DFT results

Within r2SCAN meta-GGA, TaVPd14 (P4/mmm) is found to have a magnetic moment per atom of 0.00 μB/atom.
Within r2SCAN+D3(BJ), ReWSe₃Te (P3m1, #156) is found to have a magnetic moment per atom of 0.11 μB/atom.
Within r2SCAN+U, Co₂Rb₃F₇ (I4/mmm, #139) is found to have a magnetic moment per atom of 0.00 μB/atom.
Within DFT (PBEsol), 1T-VSe₂ (+1.6% (0001) biaxial strain, out-of-plane dimension fixed) is found to have a magnetic moment per atom of 0.28 μB/atom.
Within r2SCAN+SOC, MnAs₂O₆ (P-31m, #162) is found to have a magnetic moment per atom of 0.56 μB/atom.
NiCa₄ (Ibam, #72) was studied in r2SCAN meta-GGA, where its magnetic moment per atom equals 0.01 μB/atom.
UOsB4 (Cmmm) was studied in r2SCAN meta-GGA, where its magnetic moment per atom equals 0.00 μB/atom.
Tc₂WO₇ (I-4m2, #119) was studied in SCAN, where its magnetic moment per atom equals 0.00 μB/atom.
L10 CoPt (P4/mmm) was studied in r2SCAN meta-GGA, where its magnetic moment per atom equals 1.23 μB/atom. Experimentally, it has a net moment of 1.2 μB/atom.
Within HSE06 hybrid DFT, BaCo3Pb2 (P6/mmm) (remark: doubtful: the cell isn't fully relaxed) is found to have a magnetic moment per atom of 1.08 μB/atom.
RhNiAs (Pnma, #62) was studied in r2SCAN meta-GGA, where its magnetic moment per atom equals 0.00 μB/atom.
Within r2SCAN+rVV10, RuSe₂ (Pa-3, #205) is found to have a magnetic moment per atom of 0.00 μB/atom.